Crystal; Symmetry; Functional; Remark; Pugh's ratio B/G; Longitudinal acoustic velocity [km s⁻¹]; Speed of sound (transverse waves) [km s⁻¹]; Average sound speed v_avg [km s⁻¹]; Debye temperature TD [K]; Theoretical minimum κL [W/m-K]; observed
Cr1 S3 Sn1; No. 11; r²SCAN+rVV10; -; 1.72; 4.23; 2.42; 2.69; 293; 0.68; -
Eu1 Pd3; No. 221; r2SCAN; metallic, and in good metals electrons carry most of the heat; 2.77; 3.91; 1.93; 2.17; 246; 0.63; -
In3 Ti7 Zn2; No. 69; r2SCAN; metallic, and in good metals electrons carry most of the heat; 2.17; 5.12; 2.74; 3.06; 348; 0.86; -
Al1 N1; No. 136; r2SCAN; -; 1.82; 10.5; 5.89; 6.55; 882; 2.5; "Al1 N1 (P63mc): longitudinal speed of sound 10.92 km/s (single crystal, average of measured single-crystal elastic constants), mean speed of sound 7.092 km/s (single crystal, average of measured single-crystal elastic constants), Debye temperature 1150 K (298 K); Al1 N1 (wurtzite, P63mc): transverse speed of sound 6333 m/s"
Cr3 Mn1 Te8; No. 166; r²SCAN+rVV10; metallic, and in good metals electrons carry most of the heat; 2.85; 2.79; 1.37; 1.53; 153; 0.34; -
Fe2 Pd3 Rh1; No. 65; r2SCAN; metallic, and in good metals electrons carry most of the heat; 2.68; 5.21; 2.60; 2.92; 360; 0.99; -
Ba3 Nb2 O9 V1; No. 164; r²SCAN+U; -; 1.53; 6.53; 3.86; 4.28; 533; 1.4; -
Al1 Rh2 Y2; No. 15; r2SCAN; metallic, and in good metals electrons carry most of the heat; 3.31; 4.73; 2.20; 2.47; 270; 0.68; -
F1 N1 Sr1; No. 12; r2SCAN; -; 1.97; 5.27; 2.90; 3.23; 383; 0.98; -
Ba1 P2 Rh1 Ti1; No. 119; r2SCAN; metallic, and in good metals electrons carry most of the heat; 2.26; 4.77; 2.52; 2.82; 305; 0.72; -
RbAlS3; Cc; r²SCAN+rVV10; -; 2.79; 3.35; 1.65; 1.85; 184; 0.41; -
O2 Po1; No. 225; r2SCAN; -; 2.22; 5.47; 2.90; 3.25; 406; 1.1; -
B2 C1 Co2 Pr1; No. 139; r2SCAN; metallic, and in good metals electrons carry most of the heat; 2.00; 6.35; 3.48; 3.88; 511; 1.5; -
Bi1 Ir1 Mg2 O8; No. 65; r2SCAN; -; 2.01; 5.81; 3.17; 3.54; 466; 1.3; -
O6 Ru1 Te2; No. 14; r2SCAN; -; 1.94; 3.22; 1.78; 1.98; 233; 0.59; -
Zr5NbZn4; P4/mmm; r2SCAN; metallic, and in good metals electrons carry most of the heat; 2.93; 4.79; 2.32; 2.61; 292; 0.74; -
V2Pd8Al; C2/m; r2SCAN; metallic, and in good metals electrons carry most of the heat; 2.97; 5.00; 2.41; 2.71; 330; 0.91; -
Cr1 Na1 O7 P2; No. 14; r²SCAN+U; -; 1.56; 7.05; 4.15; 4.60; 608; 1.7; -
Cu1 In1 Pt1 Rh1; No. 216; r2SCAN; metallic, and in good metals electrons carry most of the heat; 3.31; 4.48; 2.08; 2.34; 283; 0.79; -
Hf2GaGe3; Amm2; r2SCAN; metallic, and in good metals electrons carry most of the heat; 1.48; 4.79; 2.86; 3.16; 362; 0.86; -
MgIr8; I4/mmm; r2SCAN; metallic, and in good metals electrons carry most of the heat; 1.69; 5.24; 3.01; 3.34; 409; 1.1; -
La8NiGa2; C2/m; r2SCAN; metallic, and in good metals electrons carry most of the heat; 2.74; 2.91; 1.44; 1.62; 156; 0.34; -
Y3SbO7; Cmcm; r2SCAN; -; 1.78; 7.21; 4.09; 4.55; 573; 1.5; -
Ir3 Pd1 Sn4; No. 10; r2SCAN; metallic, and in good metals electrons carry most of the heat; 2.85; 4.30; 2.10; 2.36; 261; 0.65; -
Mo1 Ru1 Y1; No. 74; r2SCAN; metallic, and in good metals electrons carry most of the heat; 4.31; 5.02; 2.12; 2.39; 269; 0.73; -
La4CoAg3; P4/mmm; r2SCAN; metallic, and in good metals electrons carry most of the heat; 2.83; 3.28; 1.61; 1.81; 180; 0.41; -
Cu3 Ge4 La2 Pt1; No. 115; r2SCAN; metallic, and in good metals electrons carry most of the heat; 2.37; 4.43; 2.31; 2.58; 291; 0.72; -
Ag1 Cu1 Pd1 Pt1; No. 160; r2SCAN; metallic, and in good metals electrons carry most of the heat; 3.02; 4.36; 2.09; 2.35; 285; 0.79; -
Ag1 Bi5 Se8; No. 216; r²SCAN+rVV10; -; 7.92; 2.97; 0.98; 1.11; 105; 0.28; -
Cu1 P1 S1; No. 62; r2SCAN; -; 2.02; 6.03; 3.29; 3.67; 422; 1.0; -
B20 Na3; No. 65; r2SCAN; metallic, and in good metals electrons carry most of the heat; 1.40; 11.6; 7.01; 7.75; 1090; 3.2; -
Bi1 S2; No. 12; r²SCAN+rVV10; -; 2.13; 2.71; 1.46; 1.63; 162; 0.35; -